Simulation summary

Compound & Symmetry & System & Functional & Remark & Result & experimental value \\
\hline
Ag2InAsSe4 & P1 & - & r2SCAN+rVV10 & - & band centre from the valence band top (filled shells, As 4s) -10.96 eV; electrons per atom (filled shells, As 4p) 2.8; electrons per atom (filled shells, Se 4p) 4.5; band centre from the valence band top (filled shells, Se 4p) -3.38 eV & - \\
Zr3Ni3Sb4 & I-43d & - & r²SCAN & - & strongest infrared line 161 cm-1; strongest infrared line's intensity 1969 km/mol; total infrared intensity 4673 km/mol; highest polar longitudinal frequency 271 cm-1 & - \\
Cu12Co2Te13 & P1 & - & r²SCAN & - & formation energy -0.01 eV per atom & - \\
alpha-tin monoxide & P4/nmm & O_{i} center, in the growth that favours it most & r2SCAN+rVV10 with HSE06 band edges & further charges may be stable & formation energy with Fermi level at valence band top (charge 0) 1.17 eV; formation energy with Fermi level at valence band top (charge -1) 2.34 eV & - \\
TbCu4Ag & F-43m & - & r²SCAN & - & mean Bader basin volume (Tb) 15.5 Å³; mean Bader basin volume (Cu) 13.6 Å³; mean Bader basin volume (Ag) 18.8 Å³ & - \\
cubic Nb(110) on top of cubic SmRh(110) & - & - & r2SCAN+rVV10 & - & work of separation 3.16 J/m²; shortest distance across 2.51 Å; contact potential 1.18 eV & - \\
Cs4Cu3F10 & C2/m & - & r2SCAN+U & - & largest spin moment within a sphere 0.79 μB & - \\
CuIn2AsTe2 & I-4m2 & - & r2SCAN+rVV10 & - & specific heat at 300 K 0.233 J/(g K) & - \\
ML GeS on a Re(10-10) electrode & - & - & r2SCAN+rVV10 with HSE06 band edges & the sheet didn't stay whole; this method failed a lab check: a barrier's change between two contacts, against spectra & electron barrier 0.756 eV; hole barrier 1.643 eV & - \\
GeSi3 & P3m1 & at 2 GPa & r²SCAN & - & change in volume -2.067 % & - \\
VMoZn4 & F-43m & - & r²SCAN & - & electrons per atom (filled shells, V 3d) 4.1; band centre from the Fermi level (filled shells, V 3d) -1.22 eV; electrons per atom (filled shells, Mo 4d) 5.7; band centre from the Fermi level (filled shells, Mo 4d) -1.75 eV; electrons per atom (filled shells, Zn 3d) 9.9; band centre from the Fermi level (filled shells, Zn 3d) -7.51 eV & - \\
BaSr2Zn2Si2 & R-3m & - & r2SCAN+rVV10 & - & field gradient Vzz (Si) -0.53 ×10²¹ V/m²; field gradient's asymmetry (Si) 0.00 & - \\
C22H28I4N4O2PtS2 & P-1 & - & r2SCAN+rVV10 shifted to the HSE06 gap & - & refractive index at 589 nm (at 29° from c) 1.91; refractive index at 589 nm (at 34° from a) 2.10; refractive index at 589 nm (at 30° from b) 2.92 & - \\
yttrium borate & R-3c & - & r²SCAN & - & magnetic moment 0.00 μB per atom & - \\
Ba3Bi2TeO9 & P-3c1 & - & LDA & - & volume 15.8 Å³ per atom & volume = 16.41 Å³/atom (diffraction) \\
HfRhGe & P-62m & - & r²SCAN & - & states at Fermi level with spin-orbit coupling 0.56 per eV per atom & - \\
NaAl6Sb7Te8Cl24 & P1 & - & r2SCAN+rVV10 & - & density 3.51 g/cm³; energy above competing phases 4 meV/atom; cohesive energy 3.32 eV/atom & NaAl6Sb7Te8Cl24 (triclinic, low-temperature): density = 3.5 g/cm³ (123 K, calculated from X-ray cell) \\
V5W2Mo4 & C2/m & - & r²SCAN & - & bulk modulus 245 GPa & - \\
TiNbZn2 & P4/mmm & -1% uniaxial strain along [100] & HSE & - & lowest optical phonon at the zone centre (negative if imaginary) 163.3 cm⁻¹ & - \\
Sn2Ge5Si & Pmm2 & - & r²SCAN & - & lattice constant a 4.140 Å; lattice constant b 4.159 Å; lattice constant c 11.78 Å & - \\
Cd4SSe2Te & I-42m & - & HISS+SOC & - & calculated band gap 1.77 eV & - \\
YRh2/GaN(10-10) interface & - & - & r2SCAN with HSE06 band edges & this method failed its lab check & electron barrier 1.44 eV; hole barrier 1.71 eV & - \\
ML Bi2Te3 on an Ag(110) electrode & - & - & r2SCAN+rVV10 & - & unrelaxed work of separation 0.848 J/m²; spacing 2.37 Å; work function of the contact 4.176 eV & - \\
MgPdZn & Imma & - & r²SCAN & - & resistivity times mean free path along worst axis 26.8 ×10⁻¹⁶ Ω m² & - \\
MnIn2VCl6 & P-1 & - & r2SCAN+U & - & energy above hull 31 meV/atom; density 3.67 g/cm³ & - \\
Ag5Sc2Cl12 & C2/m & - & r2SCAN+rVV10 & - & nearest neighbours (Sc–Cl) 2.45 Å; nearest neighbours (Ag–Cl) 2.49 Å & - \\
W2CuAl5 & P4/mmm & - & r2SCAN+rVV10 & - & shear modulus 119 GPa; Young's modulus 290 GPa & - \\
Ti2Te2S & P21/m & - & r²SCAN & - & formation energy -1.11 eV per atom & - \\
La2MnGaO6 & P21/c & at 300 K & r2SCAN+U & - & cubic forces at classical thermal displacements percent of harmonic 15; four phonon percent of heat carrying phonons scattering 7; tunnelling percent of conductivity 14 & - \\
Ce3Ir2B2N3 & I4/mmm & - & r²SCAN & - & field gradient's asymmetry (B) 0.00 & - \\
(1 1 0)-oriented Rb2WBr6 surface & C2/m & RbBr3 termination above W, from the bulk band edges & HSE & - & surface ionization energy 5.73 eV & - \\
CrMn2CoN & P4/mmm & - & r²SCAN & - & electrons per atom (filled shells, Cr 3d) 4.8; band centre from the Fermi level (filled shells, Cr 3d) -2.59 eV; electrons per atom (filled shells, Mn 3d) 5.5; band centre from the Fermi level (filled shells, Mn 3d) -3.02 eV; electrons per atom (filled shells, Co 3d) 7.7; band centre from the Fermi level (filled shells, Co 3d) -2.54 eV & - \\